Within HSE, Li6FeO4 (P42/nmc, No. 137) is found to have a calculated Eg (direct) of 3.25 eV.

Cu2CdO4 (P2/c, No. 13) was studied in r2SCAN+U, where its calculated Eg (direct) equals 0.78 eV.

Within HSE, MgBeS2 (Cm, No. 8) is found to have a calculated Eg (direct) of 4.49 eV and a calculated energy gap including spin-orbit interaction of 4.29 eV.

NaGaCl3 (P21/c, No. 14) was studied in HSE, where its calculated Eg (direct) equals 5.24 eV and its calculated energy gap including spin-orbit interaction equals 5.24 eV.

Mg2BeCl6 (C2/c) was studied in HSE, where its calculated Eg (direct) equals 6.84 eV and its calculated energy gap including spin-orbit interaction equals 6.78 eV.

Within HSE, K2MoO2(PO4) (Fmm2) is found to have a calculated Eg (direct) of 3.08 eV.

C12H10Cl2N2Zn (P-1, No. 2) was studied in r2SCAN+rVV10, where its calculated Eg (direct) equals 2.60 eV.

Within HSE, Mg3WN4 (P2/c) is found to have a calculated Eg (direct) of 2.57 eV, a calculated energy gap including spin-orbit interaction of 2.49 eV, a density of 6.43 g/cm³ and a formation energy ΔEcp relative to the most competing phases of 87 meV atom⁻¹.

LaSmNI2Br (C2/m, No. 12) was studied in HSE (remark: 4f levels left out), where its calculated Eg (direct) equals 2.60 eV, its calculated energy gap including spin-orbit interaction equals 2.28 eV and its calculated direct band gap with SOC equals 2.42 eV.

Within r2SCANh, Hg4BeSe5 (I-4) is found to have a calculated Eg (direct) of 0.60 eV, a calculated energy gap including spin-orbit interaction of 0.49 eV, a density of 7.65 g/cm³ and a formation energy ΔEcp relative to the most competing phases of 20 meV atom⁻¹.

ScIn3F6 (I4/m, No. 87) was studied in HSE, where its calculated Eg (direct) equals 3.46 eV and its calculated energy gap including spin-orbit interaction equals 2.67 eV.

15R-zinc sulfide was studied in GW (G0W0 from r2SCAN), where its calculated Eg (direct) equals 3.75 eV, its quasi-particle pole strength at the valence band top equals 0.78, its quasi-particle pole strength at the conduction band bottom equals 0.81, its calculated energy gap including spin-orbit interaction equals 3.73 eV and its calculated direct band gap with SOC equals 3.73 eV. In the lab, ZnS (F-43m) shows a band gap of 3.7 eV (295 K, optical transmission). In the lab, ZnS (β, zincblende, F-43m) shows a band gap of 3.84 eV.

Within r²SCAN, post-perovskite magnesium metagermanate (Cmcm, No. 63) is found to have a calculated Eg (direct) of 3.64 eV. Experimentally, MgGeO3 (Pbca) has an optical gap of 5.68 eV (polycrystal, 295 K, diffuse reflectance).

MnPt2Se6 (P-31m, No. 162) was studied in HSE, where its calculated Eg (direct) equals 0.45 eV.

PbAlO(BO3) (Pnma, No. 62) was studied in HSEsol, where its calculated Eg (direct) equals 4.07 eV.

Rb2CuVS4 (Fddd, No. 70) (on the r2SCAN+rVV10 structure) was studied in DD-r2SCANH with spin-orbit coupling, where its calculated Eg (direct) equals 3.26 eV.

Within r2SCAN+rVV10, C28H24O4 (P-1, No. 2) is found to have a calculated Eg (direct) of 2.45 eV.

Within GW (G0W0 from r2SCAN), Li2PdF6 (P42/mnm, No. 136) is found to have a calculated Eg (direct) of 5.83 eV, a quasi-particle pole strength at the valence band top of 0.75, a quasi-particle pole strength at the conduction band bottom of 0.77, a calculated energy gap including spin-orbit interaction of 5.82 eV and a calculated direct band gap with SOC of 5.82 eV.

Ba2CrO5 (I4mm, No. 107) was studied in HSE, where its calculated Eg (direct) equals 2.65 eV and its calculated energy gap including spin-orbit interaction equals 2.54 eV.

Within r²SCAN, GdCu3O3 (P2/c, No. 13) is found to have a calculated Eg (direct) of 1.07 eV.

Within r2SCAN+rVV10, BaY2Te4 (Cmcm, No. 63) is found to have a calculated Eg (direct) of 1.15 eV and a calculated energy gap including spin-orbit interaction of 0.51 eV.

ZnNiF4 (Cmmm, No. 65) was studied in HSE, where its calculated Eg (direct) equals 5.76 eV.

Within HSE, Sr2CoMnSi2O10 (P21, No. 4) is found to have a calculated Eg (direct) of 1.77 eV.

Within HSE, C10H14NO5P (P21, No. 4) is found to have a calculated Eg (direct) of 5.05 eV and a calculated energy gap including spin-orbit interaction of 4.63 eV.